First-principles data

Calculations on Cr<sub>3</sub>RhAs<sub>4</sub> in P2/m, #10 with r2SCAN + SOC yield a net spin magnetization of 0.30 T. When Co2FeSi (Fm-3m) is measured, the saturation magnetisation is 1.508 T (L21). With r2SCAN + SOC, we obtain for Co<sub>2</sub>FeSi in Fm-3m, #225 a net spin magnetization of 1.59 T. With r2SCAN + SOC, we obtain for Co<sub>2</sub>Pd in Fd-3m, #227 a net spin magnetization of 1.32 T. Calculations on YMn3B2 (yttrium manganese boride) in P6/mmm, no. 191 with r2SCAN + SOC yield a net spin magnetization of 1.07 T. Calculations on V<sub>5</sub>Ru<sub>2</sub>Rh in I4/mmm, #139 with r2SCAN + SOC yield a net spin magnetization of 0.21 T. Measurements on Fe2NiAl (inverse Heusler, Hg2CuTi type, F-43m) find a saturation moment per atom of 1.115 μB (SQUID magnetometry). With r2SCAN + SOC, we obtain for Fe<sub>2</sub>NiAl in P4/mmm, #123 a net spin magnetization of 1.31 T. Calculations on Nb<sub>3</sub>Co<sub>2</sub>Si in Fd-3m, #227 with r2SCAN + SOC yield a net spin magnetization of 0.32 T. Calculations on Ni5Pt3 in P4/mmm with r2SCAN + SOC yield a net spin magnetization of 0.59 T. With r2SCAN + SOC, we obtain for MnRhZn<sub>2</sub> in I4/mmm, #139 a net spin magnetization of 0.91 T. With r2SCAN + SOC, we obtain for Ni<sub>2</sub>Zn in C2/m, #12 a net spin magnetization of 0.20 T. With r2SCAN + SOC, we obtain for K<sub>3</sub>Na<sub>3</sub>VI<sub>8</sub> in R-3m, #166 a net spin magnetization of 0.06 T. With r2SCAN + SOC, we obtain for CsCeCrO<sub>4</sub> in Imma, #74 a net spin magnetization of 0.31 T.